When orthorhombic La₂CuSbS₅ [Ima2] is calculated with HSE06, the calculated direct band gap is 2.50 eV, the calculated SOC-corrected band gap is 2.34 eV and the calculated SOC-corrected minimum direct gap is 2.42 eV. Experimentally, La2CuSbS5 (Ima2) has a band gap of 2.06 eV. We ran r2SCAN+U on monoclinic Bi₂CoPdO₆ [P2₁/c] and found that its Co-projected spin moment magnitude from a calculation with spin-orbit coupling is 2.55 μB. We ran r2SCAN+U on monoclinic BaV(PO₄)₂ [C2/m] (calculated at 600 K) and found that its phonon frequency at which cumulative κ_lat reaches 50% of the total is 133 cm⁻¹ and its phonon frequency at which cumulative κ_lat reaches 90% of the total is 485 cm⁻¹. We ran r²SCAN on monoclinic NbV₅C₃ [C2/m] and found that its formation energy from the elements is -0.47 eV per atom. When tetragonal Mg₃Pd₂Ga [P4/mmm] is calculated with r²SCAN, the absorptive part of the interband relative permittivity at 0.5 eV is 103, the absorptive part of the interband relative permittivity at 0.75 eV is 62, the absorptive part of the interband relative permittivity at 1 eV is 31, the absorptive part of the interband relative permittivity at 1.25 eV is 21, the absorptive part of the interband relative permittivity at 1.5 eV is 14 and the absorptive part of the interband relative permittivity at 2 eV is 17. When a N dopant on a Se site (N_Se) in cubic RhPSe [P2₁3] is calculated with r2SCAN with HSE06 band edges, the number of unpaired electrons (q = 0) is 1 and the number of unpaired electrons (q = -1) is 0.00. When tetragonal SrPd₄Au₈ [I4/mmm] is calculated with r²SCAN, the free-carrier plasma energy without interband screening is 4.74 eV, the lowest principal unscreened plasma frequency is 4.29 eV, the localized surface plasmon resonance quality factor −ε_1/ε_2 at 633 nm is 0.28, the percentage of solar radiation absorbed by an opaque slab is 38 %, the luminous transmittance T_lum for a 10 nm thin film is 31 % and the hyperbolic bandwidth is 0.00 eV. We ran r²SCAN on monoclinic Ni₁₀Ir₅OsTe₃₂ [C2] and found that its volume is 24.3 Å³ per atom.